Simulation summary

| compound | space group | system | functional | remark | result | expt. |
|---|---|---|---|---|---|---|
| NiCu4Zn4 | I4/mmm | - | r²SCAN | - | G 45.5 GPa; Young's modulus E 123 GPa; lateral contraction ratio ν 0.35; theoretical density 8.66 g/cm3; K 137 GPa; universal anisotropy index A^U 2.6 | - |
| BaRh2Si9 | C2/c | - | r2SCAN + spin-orbit coupling | The undoped crystal's own electrons and holes change the coefficient by 10 μV/K or more up to 10¹⁹ per cm³ at 300 K, up to 10²⁰ at 600 K and up to 10²⁰ at 900 K, and the second set's often at heavier doping and lower temperature too. Those values hang on the gap, and on giving electrons and holes the same relaxation time. HSE06 gives these bands a gap of 0.33 eV | intrinsic Seebeck coefficient at 300 K with DOS scattering 140 uV/K; intrinsic Seebeck coefficient at 600 K with DOS scattering 5 uV/K; intrinsic Seebeck coefficient at 900 K with DOS scattering -51 uV/K | - |
| RbLuMgS3 | Cmcm | - | r2SCAN+rVV10 | - | electron density-of-states effective mass 0.78 m₀; Nc at 300 K 1.7e+19 cm^-3; energy separation to the next conduction band 0.39 eV; mh 2.3 m₀; hole density-of-states effective mass 5.6 m₀; valence-band effective DOS at 300 K 3.3e+20 cm^-3 | - |
| C28H22Cd3O20P4 | P-1 | - | r2SCAN+rVV10 | - | formation energy relative to the convex hull 165 meV/atom; E_coh per atom 5.18 eV per atom; theoretical density 2.37 g/cm3 | - |
| Ba2CaPt2 | Immm | - | r²SCAN | - | wavelength of the dip in reflectivity 410 nm; R_min at the reflectivity dip 36 % | - |
| Tl2Sn2S5 | C2/c | tin-119 Mössbauer spectra | r2SCAN+rVV10 | - | Sn isomer shift δ (vs. CaSnO3 or SnO2) 1.25 mm/s; Mössbauer quadrupole splitting of tin 0.42 mm/s; principal component of the electric field gradient at the tin site -4.92 ×10²¹ V/m²; EFG asymmetry parameter η at the Sn site 0.37 | - |
| InGaO2 | R-3m | - | HSE06 + spin-orbit coupling | - | Seebeck coefficient S of the undoped material at 300 K 145 uV/K; Seebeck coefficient S of the undoped material at 600 K 95 uV/K; Seebeck coefficient S of the undoped material at 900 K 66 uV/K | - |
| NbSiAs | P4/nmm | - | r2SCAN + spin-orbit coupling | The undoped crystal's own electrons and holes change the coefficient by 10 μV/K or more up to 10²¹ per cm³ at 300 K, up to 10²¹ at 600 K and up to 10²¹ at 900 K, and the second set's often at heavier doping and lower temperature too. Those values, of which some even have their sign reversed, hang on the overlap, and on giving electrons and holes the same relaxation time. r2SCAN can close a real gap. HSE06 gives these bands no gap | intrinsic Seebeck coefficient at 300 K with DOS scattering -9 uV/K; intrinsic Seebeck coefficient at 600 K with DOS scattering -10 uV/K; intrinsic Seebeck coefficient at 900 K with DOS scattering -10 uV/K | - |
| Hf8Co | I4/mmm | - | PBEsol | - | E_form 0.06 eV per atom | - |
| Cr4WF12 | I4/mmm | - | r2SCAN+U | - | magnetic moment at the Cr site 3.09 μ_B; magnetic moment at the W site 1.13 μ_B | - |
| DyIrAl2 | Cmcm | at the lattice parameters of DyNiAl2 | r²SCAN | - | average DOS within approximately ±0.2 eV of the Fermi level 0.932 states/eV per atom; spin polarization P close to the Fermi level -36.06 %; maximum local spin moment 4.885 μ_B | - |
| Nb2CP | P63/mmc | - | r²SCAN | - | mean phonon frequency ⟨ω⟩ for Nb atoms 200 cm⁻¹; mean phonon frequency ⟨ω⟩ for C atoms 556 cm⁻¹; mean phonon frequency ⟨ω⟩ for P atoms 326 cm⁻¹ | - |
| SrMg2O3 | Immm | - | r2SCAN0 | - | total (electronic + ionic) dielectric constant 12.9 | - |
| Y2SiO5 | Pnma | - | r²SCAN | - | peak center of the strongest Raman line 429 cm⁻¹; area % of the strongest Raman peak 13; absolute Raman scattering efficiency of the strongest line 20 ×10⁻⁹ per cm per sr; Raman scattering efficiency dS/dΩ summed over all modes 150 ×10⁻⁹ per cm per sr; mean ε∞ 3.53 | Y2SiO5 (C2/c): electronic permittivity 3.11 (least principal value, infrared generalized ellipsometry) |
| CsKTiO3 | C2/c | - | r²SCAN | - | theoretical density 4.11 g/cm3; formation energy with respect to competing phases 17 meV/atom; E_coh per atom 5.08 eV per atom | - |
| SrTcMnP2 | I-4m2 | - | r²SCAN | - | μ_0M_s 0.36 T; spin polarisation at the Fermi level -15 % | - |